DFT results

* HfS2 (hafnium(IV) sulfide) (P-3m1): PBE cell volume per atom 26 Å³/atom
* NbMoSiC (P-6m2): PBEsol (remark: without LO-TO splitting) highest optical phonon frequency at Γ 616 cm^-1
* Na2TiWO6 (R3): HSE06 (remark: without LO-TO splitting) highest optical phonon frequency at Γ 863 cm^-1
* zinc-blende BeS (F-43m): PBE mean high-frequency relative permittivity 5.261, directionally averaged long-wavelength refractive index 2.294, extraordinary minus ordinary refractive index 0.000
* AgSb (P-6m2): r²SCAN lowest q = 0 optical phonon frequency ν_opt (minus sign if imaginary) 43.59 cm^-1
* CaOs2Si2 (I4/mmm): PBEsol logarithmically averaged phonon energy ħω_log 17.3 meV, electron–phonon coupling constant times mean square phonon energy 152 meV²
* CsSnCl3 (P63/mmc): r2SCAN+rVV10 cell volume per atom 33 Å³/atom [experimental value: CsSnCl3 (Pm-3m): volume 33.35 Å³/atom (diffraction)]
* CoMn2F6 (P2/m): r2SCAN+U cell volume per atom 13 Å³/atom
* Au5S2Br (Imma): r2SCAN+rVV10 mass density 8.89 g cm⁻³, energy relative to the most stable decomposition products 87 meV per atom, cohesion energy 3.32 eV atom⁻¹
* Y2O3 at Δμ(O) = −3 eV with an atom missing from a fourfold-coordinated site adjacent to germanium: VASP (PBEsol, Makov-Payne) trap depth Et for the first electron 2.09 eV, vertical trap depth of the first electron 3.65 eV
* AuNi2Si (Fm-3m): PBEsol mean density of states in a window of roughly ±0.2 eV centred on EF 0.507 states/eV per atom, average band velocity magnitude at EF 6.571 10⁵ m/s
* Cs2Pt5GaP2 (P4/mmm): r2SCAN+rVV10 mass density 9.09 g cm⁻³, cohesion energy 4.83 eV atom⁻¹, D(EF) 0.28 per eV per atom
* BeSbF5 (P21): r²SCAN formation energy from the elements -2.9 eV atom⁻¹
* Hf2Pd (I4/mmm): WC calculated band-gap energy 0.0 eV
* Ag2Se (Fd-3m): PBE mass density 2.62 g cm⁻³, energy relative to the most stable decomposition products 121 meV per atom, cohesion energy 2.53 eV atom⁻¹ [experimental value: Ag2Se (P212121): density 8 g/cm³, cohesive energy 2.91 eV per atom (heats of formation)]
* Nb6SnPb (Pm-3), point defect In_Sn, 1 in 4: PBEsol ΔE_sub 0.9 eV
* CeRu2Al2 (P-3m1): r²SCAN cell volume per atom 18 Å³/atom
* MgAu8Sb (P4/m): r2SCAN+rVV10 formation energy from the elements -0.1 eV atom⁻¹
* HfTaO3N (Pc): HSE06 calculated Eg^dir 3.75 eV, mass density 10.80 g cm⁻³, energy relative to the most stable decomposition products 104 meV per atom [experimental value: Ta0.5Hf0.5N0.5O1.5 (alloy, P21/c): smallest direct gap 2.66 eV (diffuse reflectance)]
* Y2ThRh9H3 (P-3m1): r²SCAN electrical resistivity of a square nanowire 8 nm wide at room temperature (r2SCAN) 32.6 micro-ohm cm
* LaBi2O4I (P4/mmm), temperature: 300: r²SCAN Γ_4ph/Γ_total of heat-carrying phonons at room temperature (r2SCAN, BTE) 17 %, phonon mean-free-path at a normalised accumulated thermal conductivity of 0.5 at room temperature (Peierls–Boltzmann equation, r²SCAN) 15.9 nm
* tetragonal lead(II) titanate (P4mm), at 5 GPa: PBE hole effective mass (harmonic mean over directions) 0.474 m0
* rhombohedral BiAlO3 (R3c), +2.4% uniaxial strain along [0001], other dimensions held: vdW-DF2 me* 0.42 m0
* Mn3Co4Ge4 (Immm): PBE a 3.643 Å, b 6.715 Å, c lattice constant 12.14 Å
* VW3C3 (P63mc), no spin: r²SCAN mass density 13.95 g cm⁻³, cohesion energy 7.49 eV atom⁻¹, D(EF) 0.31 per eV per atom
* HfSnO3 (R-3): r2SCAN+rVV10 formation energy from the elements -2.8 eV atom⁻¹
* GeSi3 (R3m): PBEsol B0 87 GPa
* Ge7Sb2Se10 (R-3m): r2SCAN+rVV10, at 0 K, by one route spontaneous polarization Ps 0.0 μC cm⁻²
* ZnAl3C3 (R3m), point defect Cd_Zn, 25% Cd: r²SCAN (remark: doubtful) mean density of states in a window of roughly ±0.4 eV centred on EF 0.390 states/eV per atom
* CdF2, sheet, two layers, turned 180°, F over F: PBE+D3(BJ) interlayer binding energy of the bilayer 0.108 J/m^2
* InGaSe2 (P-3m1), 2D slab, 1 layer: PBE0@PBE calculated min. direct gap 3.115 eV
* Cd2SSe (P-4m2), -2.4% biaxial strain in the (001) plane: PBEsol calculated band-gap energy 0.6 eV